First-principles data

Formula; Symmetry; Theory; Electron effective mass m* [mₑ]; experiment
AsBi2H3Sr3Zn3; R3; r²SCAN+SOC; 0.08; -
Ga2O3; C2/m; DFT-PBEsol; 0.23; Ga2O3 (beta, monoclinic, C2/m): electron mass 0.28 m_e
C5H3Br2N; Fmm2; DFT (LDA); 2.03; -
CaMnO4Si; Cmcm; r²SCAN+U; 0.46; -